DFT results

r²SCAN predicts that the (110) GaTi8N4 surface in I4/m (top layer Ga, then Ti and, on the other side, top layer Ti, then N, Ti and Ti) has a mean E_surf of 2.21 J/m^2 and an average of the principal surface stresses (mean of both faces, tension positive) of 1.7 N/m.

HSE06 + SOC gives Zn0.5625Cd0.4375S0.6875Se0.3125/Zn0.4375Mg0.5625S0.9375Te0.0625 on ZnSe(001) a conduction band step from Zn0.5625Cd0.4375S0.6875Se0.3125 to Zn0.4375Mg0.5625S0.9375Te0.0625 of 0.745 eV, a valence band step from Zn0.4375Mg0.5625S0.9375Te0.0625 to Zn0.5625Cd0.4375S0.6875Se0.3125 of 0.207 eV, a calculated E_g(Zn0.5625Cd0.4375S0.6875Se0.3125) of 2.286 eV and a calculated E_g(Zn0.4375Mg0.5625S0.9375Te0.0625) of 3.238 eV.

PBE0 predicts that hafnium on the silicon site (HfSi) in quartz (SiO2) in P3_221 (remark: at or just beyond a band edge in HSE06) has a transition level ε(0/-) measured from the VBM of 8.18 eV and a transition level ε(0/-) measured down from the CBM of 0.37 eV.

r2SCAN+rVV10 predicts that Tl3Pu2ZrS6 in C2/m has a worst-axis resistivity scaling figure of merit ρ_0 × λ of 616 ×10⁻¹⁶ Ω m² and a spin polarisation of the current of 100 %.

GGA-PBEsol predicts that CsNaPdSe2 in Imm2 has a formation energy of -0.79 eV/atom.

r2SCAN+rVV10 gives C20H16N2O8 in P-1 a hull distance of 232 meV atom⁻¹, a cohesive energy of 5.21 eV/atom and a calculated density of 1.59 g cm⁻³.

r²SCAN predicts that LaZn12 in I4/mmm has a DOS at the Fermi level of 0.21 per eV per atom.

r2SCAN+rVV10 with HSE06 band edges predicts that trigonal La2O3(0001) deposited on cubic ZnS(111)A has a valence band step from ZnS to La2O3 of -1.32 eV and a conduction band step from ZnS to La2O3 of 0.552 eV.

r²SCAN gives Bi2ZnRhO6 in R3 a 6s orbital population per Bi atom (occupied states) of 1.8, a normalized first moment of the occupied Bi 6s projected density of states about E_F of -9.13 eV, a 6p orbital population per Bi atom (occupied states) of 1.3, a normalized first moment of the occupied Bi 6p projected density of states about E_F of -4.50 eV, a 3d orbital population per Zn atom (occupied states) of 9.9 and a normalized first moment of the occupied Zn 3d projected density of states about E_F of -5.64 eV.

r²SCAN gives Au6GaSn2 in C2/m a width of the hyperbolic region of 0.00 eV and an average interband ε₂ between 800 and 2500 nm of 48.

r2SCAN+rVV10 predicts that Al2Te5 in C2/m (T/K = 600) has a median v_g (heat carriers, lowest-κ direction) of 0.84 km/s and a τ_median of heat carriers along the axis of smallest κ of 18 ps.

r²SCAN predicts that La3Mg3Pt2Cu in P-62m has a resistivity ρ_a at T = 300 K of 64 μΩ cm and a c-axis resistivity at 300 K of 29 μΩ cm.

HSE gives CuZn2GaS4 in I-42m a calculated direct band gap of 2.58 eV, a calculated density of 4.18 g cm⁻³ and an energy above the convex hull of competing phases of 2 meV atom⁻¹.

r²SCAN predicts that Ba2LaCu3O7 in Pmmm has a Fermi-level DOS projected onto Ba 5d orbitals (per eV per Ba atom) of 0.016, a Fermi-level DOS projected onto La 5d orbitals (per eV per La atom) of 0.010, a Fermi-level DOS projected onto La 4f orbitals (per eV per La atom) of 0.011, a Fermi-level DOS projected onto Cu 3d orbitals (per eV per Cu atom) of 0.33 and a Fermi-level DOS projected onto O 2p orbitals (per eV per O atom) of 0.25.

r2SCAN+rVV10 predicts that amorphous Sb27S73 has a mass density (ρ) of 3.458 g cm⁻³ and a bond length averaged over all bonds of 2.391 angstrom.

r2SCAN+rVV10 predicts that Cu2Mg3Cl8 in C2/m has an energy cost of exfoliation per unit area (ΔE_exf) of 14.6 meV/Å², an exfoliation energy E_exf of 52 meV atom⁻¹, a monolayer E_vac − E_VBM of 5.93 eV, a monolayer electron affinity of 2.46 eV and a geometric thickness of one layer (without vdW radii) of 2.91 angstrom.

r²SCAN predicts that Zn2MnPN4 in I-42m has a hull distance of 52 meV atom⁻¹, a cohesive energy of 4.09 eV/atom and a calculated density of 5.30 g cm⁻³.

r2SCAN+rVV10 with HSE06 band edges gives Ag(111) on a 4H-structured SiC(10−10) substrate a Schottky barrier Φ_n of 1.78 eV. Experimentally, Ag on SiC (6H) has a Schottky barrier for electrons of 1.1 eV (300 K, n-type, C face, I-V).

r²SCAN gives CuAuAl2O4 in P-6m2 (T/K = 300) a cubic anharmonic force as a percentage of the harmonic force at classical thermal displacements of 14, a percent 4-phonon contribution to τ⁻¹ of heat-carrying phonons of 7 and a percentage contribution of tunneling to thermal conductivity of 1.

HSE predicts that delafossite AgInO2 has a calculated band gap of 1.62 eV. As measured, AgInO2 (R-3m) has a band gap of 2.05 eV (3-layer polytype, powder, diffuse reflectance).

r²SCAN predicts that Sc substituting for Hf in Sr2HfSnO6 in P21/c (1 in 4) (remark: doubtful) has an energy of substitution of 3.09 eV.

r²SCAN gives Mg2In3Ga2 in P-1 a Drude plasma energy ħΩ_p of 5.88 eV, an rms electron group velocity at E_F of 9.75 ×10⁵ m/s, an interconnect figure of merit ρλ of 14.9 ×10⁻¹⁶ Ω m², an ω_p,min of 4.73 eV, a maximum plasma frequency of 6.43 eV and a best-axis ρλ of 13.1 ×10⁻¹⁶ Ω m².

r²SCAN gives YNiGa5 in P4/mmm an electron-phonon resistivity at 300 K of 17.0 μΩ cm.

r²SCAN gives Mg2Ge in P-62m a formation energy of -0.25 eV/atom. Experimentally, Mg2Ge (Fm-3m) has a formation enthalpy of -120 kJ/mol (most negative of the published measurements).

HSE06 + SOC predicts that Ag2Sc2TiS6 in P-31m has a Seebeck coefficient α at 600 K without doping of 348 μV K⁻¹ and a Seebeck coefficient α at 900 K without doping of 315 μV K⁻¹.

r²SCAN predicts that Sr2BiO4 in Pbam has a volume-normalised absorption cross-section of a small spherical particle in water over 400–700 nm of 5.4 μm²/μm³ and a volume-normalised absorption cross-section of a small spherical particle in water over 700–1350 nm of 1.5 μm²/μm³.

vdW-DF2 predicts that Sc5Pt4Li in P4/mmm (biaxial ε_∥ = -2.4%, (001) plane) has a density of states within about 0.2 eV of the Fermi energy of 0.895 states/eV per atom.

r²SCAN predicts that Li2Tl in Cmcm has a C11 of 59.0 GPa, a C12 of 21.6 GPa, a C13 of -2.5 GPa, a C22 of 39.5 GPa, a C23 of 23.4 GPa and a C33 of 71.6 GPa.

DD-RSH-CAM predicts that F vacancy in SrZr6O2F22 in P63mc (site 2a at 0 0 0.31) (remark: The perfect crystal gains by a distortion that a defect or a carrier set off in another calculation, so it is probably unstable at 0 K, and these numbers are for the undistorted form) has a transition level ε(+/0) measured from the VBM of 7.92 eV, a transition level ε(+/0) measured down from the CBM of 1.34 eV, a transition level ε(0/-) measured from the VBM of 8.41 eV and a transition level ε(0/-) measured down from the CBM of 0.84 eV.

r²SCAN gives copper on the hafnium site (CuHf) in δ-HfN (1/27 substitution) a unit-cell edge length a of 4.524 angstrom, an average distance from the impurity site to the 6 nearest atoms of 2.349 angstrom and an atomic volume change ΔΩ/Ω_0 of -0.093 %.

MACE-MPA-0 (machine-learned potential) predicts that K2TiWN4 in I-4 has a bulk elastic modulus of 46 GPa.

LDA gives Sc6SnSiO2 in Fm-3m a density of states within about 0.4 eV of the Fermi energy of 0.875 states/eV per atom and a highest phonon frequency at q = 0 for the cell used in the calculation of 523.9 cm-1.